Calculated properties

Task: estimate the optB86b-vdW result for (NO₂)BF₄ (space group I4̄).
Answer: V/N 14.3 A^3/atom
Experiment gives (NO2)BF4 (P21/c) a volume of 12.36 Å³/atom (100 K, diffraction).

Q: What does PBE+D3(BJ) give for CaB2I8 (space group P-3m1)?
A: The V/N is 41.5 A^3/atom.